Simulation summary

crystal & symmetry & system & functional & remark & result & measured \\
\hline
Mg2Pt4Si & P4/mmm & - & r2SCAN & - & ΔH$_f$ -0.80 eV atom⁻¹ & - \\
Na$_2$ThP$_2$ & P$\bar{3}$m1 & - & r²SCAN+rVV10 & - & crystal density 4.64 g/cm^3; energy relative to competing phases -17 meV per atom; cohesion energy 4.17 eV atom⁻¹ & - \\
Ga$_5$Al(BO$_3$)$_6$ & P$\bar{3}$ & - & r2SCAN & - & crystal density 4.77 g/cm^3; energy relative to competing phases 1 meV per atom; cohesion energy 5.98 eV atom⁻¹ & - \\
KFePdF$_6$ & P4$_2$/mmc & - & r²SCAN linear response, Monte Carlo & - & linear-response Néel temperature T$_N$ 569 K & - \\
PbBi2Te4 & - & sheet, two layers, parallel, Te over Te & HSE06 & - & theoretical minimum direct band gap 1.387 eV & - \\
GaN & - & - & PBEsol & - & polycrystalline shear modulus in the Voigt-Reuss-Hill approximation 108.2 GPa; modulus of elasticity (Hill average) 272.5 GPa; elastic stiffness c11 346.2 GPa; elastic stiffness c12 127.4 GPa; elastic stiffness c13 91.80 GPa & shear modulus 123 GPa (isotropic average of measured elastic constants), Young's modulus 320 GPa, C11 390 GPa (298 K), C12 145 GPa (298 K), C13 106 GPa (single crystal, 300 K) \\
Cs$_3$Zr$_2$Cl$_9$ & R$\bar{3}$c & - & r²SCAN+rVV10 & - & V/N 29.6 A^3/atom & - \\
rutile GeO2 & P42/mnm & -3.6% biaxial strain in the (001) plane & rigid-ion Morse (force field) & - & strain energy E$_s$ 42.95 meV per atom; ⟨σ$_∥$⟩ (tension positive) -21.62 GPa & - \\
CaMgSi$_2$P$_4$ & C2 & - & r²SCAN+rVV10 & - & crystal density 2.44 g/cm^3; cohesion energy 4.09 eV atom⁻¹ & - \\
LiSi$_2$N$_3$ & Cmc2$_1$ & (110) face, 13.8 Å thick layer & r2SCAN & - & surface electron affinity (EA) 1.46 eV & - \\
VMnOs$_2$ & Fm$\bar{3}$m & - & r2SCAN & - & magnetic moment 0.97 μB/atom & - \\
B3N2P & I-4m2 & +1% biaxial strain in the (100) plane & PBEsol & - & K$_0$ 256 GPa & - \\
inverse perovskite Sc$_3$AlC & - & - & r²SCAN+rVV10 & - & ΔH$_f$ -0.70 eV atom⁻¹ & - \\
Ra$_2$BaTeO$_6$ & R$\bar{3}$ & - & r2SCAN & - & magnetic moment 0.00 μB/atom & - \\
AgCrS$_2$ & R3m & - & HSE06 & - & theoretical band gap 2.04 eV & - \\
AlSb & - & - & PET-OMAD-S (machine-learned potential) & - & ΔH$_f$ -0.12 eV atom⁻¹ & formation enthalpy -50.2 kJ/mol (zincblende, 300 K) \\
Ti$_3$Te$_4$ & P6$_3$/m & - & r²SCAN+rVV10, from the Fermi surface & - & direction-averaged plasma frequency 1.38 eV & - \\
calcite (CaCO$_3$) & - & - & PBEsol & - & m$_h$* (harmonic average over directions) 2.461 m₀; polycrystalline shear modulus in the Voigt-Reuss-Hill approximation 32.38 GPa; modulus of elasticity (Hill average) 85.73 GPa; elastic stiffness c11 155.7 GPa; elastic stiffness c12 64.64 GPa; elastic stiffness c13 59.58 GPa & shear modulus 32 GPa (calcite, 298 K, polycrystalline average), Young's modulus 88.3 GPa (polycrystal, compacted powder, extrapolated to zero porosity, four-point beam bending), C11 147.97 GPa (calcite, single crystal, 298 K), C12 53.9 GPa (calcite), C13 51.1 GPa (calcite) \\
CaNiN & P4/mmm & compare: structure & PBE & - & DFT-PBE atomic volume 15.13 A^3/atom; formation energy ΔE$_f$ at the Perdew–Burke–Ernzerhof level -0.633 eV atom⁻¹ & CaNiN (P42/mmc): volume 14.98 Å³/atom (diffraction) \\
Sc$_2$NiGa$_8$ & P4/mmm & - & r2SCAN & - & crystal density 6.56 g/cm^3; energy relative to competing phases -4 meV per atom; cohesion energy 3.71 eV atom⁻¹; electronic DOS g(E$_F$) 0.29 per eV per atom & - \\
K$_4$Ag$_5$O$_{10}$ & P2/m & - & r2SCAN & the magnetic order is undecided & site magnetic moment (max.) 0.10 μB; saturation magnetization 0.04 T; unsigned degree of spin polarisation at E$_F$ 93 %; min(E$_{non}$-FM) − E$_{FM}$ 3 meV per magnetic atom & - \\
LiTl$_9$Mn$_3$F$_{24}$ & P4/mmm & - & r²SCAN+U & - & crystal density 6.72 g/cm^3; energy relative to competing phases 14 meV per atom & - \\
LiEuP & P6$_3$/mmc & - & r²SCAN+rVV10 & - & crystal density 5.18 g/cm^3; energy relative to competing phases 5 meV per atom; cohesion energy 3.70 eV atom⁻¹; electronic DOS g(E$_F$) 0.23 per eV per atom & - \\
AgCuIn$_2$S$_4$ & I$\bar{4}$ & neutral $\mathrm{Ag_{Cu}}$ defect, relative to the pure elements, supercell of 32 atoms & PBE & - & formation energy 0.30 eV & - \\
zinc blende AlP & F$\bar{4}$3m & - & PET-OMat-S (machine-learned potential) & - & mean κ$_{lat}$ (T = 300 K) 91.40 W/m-K; isotopically pure lattice thermal conductivity κ$_{pure}$ at room temperature, averaged over x, y and z 91.40 W/m-K & thermal conductivity 92 W/(m K) (cubic) \\
Zr$_2$CSn MAX phase & - & (11$\bar{2}$0) face, 6.7 Å thick layer & PBEsol & - & electronic density of states near the Fermi level (within about 0.2 eV) 0.687 states/eV per atom & - \\
U$_4$ZrC$_3$ & R$\bar{3}$m & - & PBEsol & - & direction-averaged CLTE (PBEsol, full QHA, T = 300 K) 5.5 ×10⁻⁶ K⁻¹; proportion of the expansion from γ > 0 modes offset by γ < 0 modes at room temperature in PBEsol 0.0 % & - \\
Hf$_2$CuAl & P4/mmm & - & PET-OMat-S (machine-learned potential) & - & polycrystalline shear modulus in the Voigt-Reuss-Hill approximation 45.04 GPa; modulus of elasticity (Hill average) 119.6 GPa; elastic stiffness c11 152.8 GPa; elastic stiffness c12 97.10 GPa; elastic stiffness c13 96.96 GPa; elastic stiffness c33 152.6 GPa & - \\
PbTeS$_3$ & Pnma & - & r²SCAN+rVV10 & - & energy relative to competing phases 12 meV per atom & - \\
Ca$_4$PbO$_5$ & P2$_1$/m & non-spin-polarized & r²SCAN+rVV10 & - & theoretical smallest direct gap 3.06 eV & - \\
InAl$_2$Sb$_2$As & I$\bar{4}$m2 & - & PBEsol & without LO-TO splitting & highest phonon wavenumber at q = 0 (without LO–TO splitting) 331 cm-1 & - \\
TiV$_2$B$_2$ & Pmc2$_1$ & - & r2SCAN & - & V/N 10.4 A^3/atom & - \\